The first ionisation energy is 533 kJ/mol for neodymium, 614 kJ/mol for Es, 716 kJ/mol for lead, 759 kJ/mol for tungsten, 633 kJ/mol for scandium, 651 kJ/mol for vanadium, 814 kJ/mol for osmium, 520 kJ/mol for lithium, 1351 kJ/mol for krypton and 609 kJ/mol for thorium.